r2SCAN+U+rVV10 run on CsYCrCl₆ (No. 5) finished: site moments (Cr) = 3.45 μB
DFT (r2SCAN) run on NaEuBO₃ (No. 12) finished: site moments (Eu) = 6.78 μB
r2SCAN+rVV10 run on K₃U₃VSe₈ (No. 166) finished: site moments (U) = 2.29 μB, site moments (V) = 2.43 μB
DFT (r2SCAN) run on NiPt₃ (No. 139) finished: site moments (Ni) = 1.00 μB
DFT (r2SCAN) run on HfFe₄B₂ (No. 136) finished: site moments (Hf) = -0.18 μB, site moments (Fe) = 2.27 μB, site moments (B) = -0.13 μB
DFT (r2SCAN) run on Ba₅InAl₅ (No. 187) finished: site moments (In) = 0.24 μB
r2SCAN+rVV10 run on Ta2TeSe3 (P-6m2) finished: site moments (Te) = 0.03 μB
DFT (r2SCAN) run on Ni₃Pt (No. 139) finished: site moments (Pt) = 0.40 μB
r2SCAN+U run on UNp2F11 (Ibam) finished: site moments (U) = 1.73 μB, site moments (Np) = 2.99 μB
r2SCAN+rVV10 run on RbNaTaCl₆ (No. 163) finished: site moments (Ta) = 0.56 μB
DFT (r2SCAN) run on Sc₆PdSi₂ (No. 189) finished: site moments (Pd) = 0.09 μB, site moments (Si) = -0.05 μB
DFT (r2SCAN) run on Hf₃MnFe₈ (No. 160) finished: site moments (Mn) = 3.65 μB
r2SCAN+rVV10 run on K₂NpO₂Cl₄ (No. 12) finished: site moments (Np) = 0.81 μB, site moments (O) = -0.04 μB
DFT (r2SCAN) run on Sc₄AgIn (No. 12) finished: site moments (Ag) = 0.04 μB
r2SCAN+rVV10 run on CrNbS5 (P21/m) finished: site moments (Cr) = 2.58 μB, site moments (Nb) = 0.05 μB
r2SCAN+U run on K3UCl7 (Cm) finished: site moments (U) = 1.88 μB
r2SCAN+rVV10 run on Tl₃Bi₂MnTe₆ (No. 12) finished: site moments (Mn) = 4.32 μB
r2SCAN+U run on Cs₂NaNpF₆ (No. 225) finished: site moments (Np) = 3.43 μB
DFT (r2SCAN) run on TlCuUS₃ (No. 63) finished: site moments (Cu) = -0.04 μB, site moments (U) = 1.94 μB
DFT (r2SCAN) run on CaZrNi₁₀ (No. 47) finished: site moments (Ca) = -0.04 μB, site moments (Zr) = -0.13 μB
DFT (r2SCAN) run on LiEuH₃ (No. 221) finished: site moments (Eu) = 6.76 μB
DFT (r2SCAN) run on PuAgSn (No. 194) finished: site moments (Pu) = 5.32 μB
r2SCAN+rVV10 run on C16H16Np (P21/c) finished: site moments (Np) = 3.03 μB
r2SCAN+U+rVV10 run on KTi₂Br₆ (No. 12) finished: site moments (Ti) = 1.26 μB
r2SCAN+U run on Ba₃Al₂PuO₈ (No. 164) finished: site moments (Pu) = 3.55 μB
DFT (r2SCAN) run on YbRu3B2 (P6/mmm) finished: site moments (Yb) = 0.42 μB, site moments (Ru) = 0.14 μB
DFT (r2SCAN) run on CeEu₃O₆ (No. 148) finished: site moments (Eu) = 6.18 μB
DFT (r2SCAN) run on YTi₃Fe₈ (No. 160) finished: site moments (Y) = -0.39 μB
r2SCAN+U run on LiGdMnO₃ (No. 63) finished: site moments (Gd) = 6.82 μB, site moments (Mn) = -4.38 μB
DFT (r2SCAN) run on L10 CoNi finished: site moments (Co) = 2.00 μB, site moments (Ni) = 0.78 μB [measured: CoNi (alloy, Fm-3m): ordered moment 1.8 μB (for Co, neutron diffuse scattering); CoNi (Fm-3m): ordered moment 0.6 μB (for Ni, neutron diffraction)]
DFT (r2SCAN) run on Y₂Ni₉In (No. 65) finished: site moments (Y) = -0.05 μB
DFT (r2SCAN) run on Co₃Ni₃Ir (No. 176) finished: site moments (Co) = 2.04 μB, site moments (Ni) = 0.84 μB, site moments (Ir) = 0.74 μB